DFT results

PBEsol gives tetragonal titanium dihydride (under 3 GPa) an atomic volume of 6.8 A^3/atom. Experimentally, TiH2 (I4/mmm) at ambient pressure has a volume of 7.25 Å³/atom (diffraction). r²SCAN+rVV10, averaged at 300 K predicts that thorium tritelluride in P2_1/m has an average hole effective mass of 1.18 m0. r2SCAN gives HfTcP in P-62m a theoretical band-gap energy of 0.00 eV. PBEsol predicts that D019 SnTi3 (under 12 GPa) has an electronic density of states near the Fermi level (within about 0.2 eV) of 0.953 states/eV per atom and a temperature of fusion (T_fus) of 2134 K. Experiment gives SnTi3 (P63/mmc) at ambient pressure a melting point of 1666 °C. r2SCAN gives B3BeP3V5 in P3m1 a phonon-limited resistivity at room temperature along the most conductive direction (r2SCAN) of 24.32 uOhm cm, a resistivity anisotropy ρ_max/ρ_min (r2SCAN) of 1.21, a r2SCAN electron-phonon resistivity at 77 K in the Ziman approximation of 1.39 uOhm cm, a phonon-limited temperature coefficient of resistivity α (300 K) of 0.454 % per K, a Drude momentum relaxation time at room temperature calculated with r²SCAN of 24.4 fs and a r2SCAN plasma frequency of 2.79 eV. r2SCAN gives MnNiP2Sr in P4/nmm a density ρ of 4.79 g/cm^3, a cohesive energy of the solid of 4.21 eV atom⁻¹ and a D(E_F) of 0.37 per eV per atom. r2SCAN gives As3Li7Na2 in I4/mmm a net spin moment of 0.00 μB/atom. r²SCAN+D4 predicts that BiS6Y3 in P2_1/m has a density ρ of 4.12 g/cm^3 and an energy above the lowest-energy combination of other phases of 63 meV per atom. r²SCAN+rVV10 gives CuTe6Th2 in P2_1/m a current spin polarization P (majority minus minority) of 0.0 %, a square root of the Fermi-surface average of v_F² of 12.63 10⁵ m/s, a minimum plasma frequency over all directions of 0.26 eV, a resistivity × mean free path (ρλ) of 43.9 10⁻¹⁶ Ω m², a resistivity times electron mean free path along the axis where the product is smallest of 14.7 10⁻¹⁶ Ω m² and a maximum plasma frequency of 6.51 eV. PBE predicts that WC-type molybdenum phosphide has an atomic volume of 14.5 A^3/atom. Measurements on it find a volume of 14.35 Å³/atom (diffraction). WC gives silver bismuth disulfide in R-3m a theoretical band-gap energy of 0.30 eV. As measured, AgBiS2 (alloy, Fm-3m) has a band gap of 0.79 eV (photothermal deflection spectroscopy). r2SCAN predicts that N5ScTi3 in Cm has a density ρ of 4.18 g/cm^3 and a cohesive energy of the solid of 6.40 eV atom⁻¹. PBE0 predicts that lithium metasilicate in Cmc2_1 has an atomic volume of 9.8 A^3/atom. In experiments on Li2SiO3 (Cmc21), the volume is 9.84 Å³/atom (diffraction). LDA predicts that a 2D slab of SSeTi in P3m1 (4 layers thick) has an energy of cleavage of 0.31 J/m2. HSE06 gives PbThF6 in P-6m2 a theoretical direct band gap of 5.91 eV. GFN1-xTB (tight binding) predicts that cubic diamond (carbon) (+0.8% uniaxial deformation along [001]) has a lowest zone-center optical phonon frequency (negative if imaginary) of 1312 1/cm. r2SCAN gives GaIrNb2Zn2 in Cmcm a net spin moment of 0.00 μB/atom. HSE06@PBE gives a 2D slab of HfSSe in P3m1 (2 layers thick) (remark: doubtful) a CBM depth below vacuum of 4.74 eV. r2SCAN predicts that AcInSi in Imma has a density ρ of 7.40 g/cm^3, an energy above the lowest-energy combination of other phases of 12 meV per atom, a cohesive energy of the solid of 4.15 eV atom⁻¹ and a D(E_F) of 0.22 per eV per atom. PBEsol gives MnVBiSb in P3m1 (at 2 GPa) a theoretical band-gap energy of 0.00 eV. PBEsol predicts that strained GaIn3Sb4 with ε = −1.2% has a formation energy with respect to the binary compounds of 10.3 meV per atom. PBE gives Ba2Ir3Li in R-3m a maximum local moment m_max of 0.37 Bohr magnetons, a magnetisation μ_0M of 0.00 T, a spin polarization ratio at the Fermi energy (absolute value) of 0.0 % and an energy advantage of parallel spin alignment over the best alternative arrangement of -1 meV per magnetic atom. r²SCAN+rVV10 gives K2TaTe4Tl in I-42m a density ρ of 5.48 g/cm^3 and a cohesive energy of the solid of 3.56 eV atom⁻¹. MEAM (force field) predicts that gamma-titanium aluminide in P4/mmm (-1% uniaxial deformation along [110]) has an atomic volume of 16.5 A^3/atom.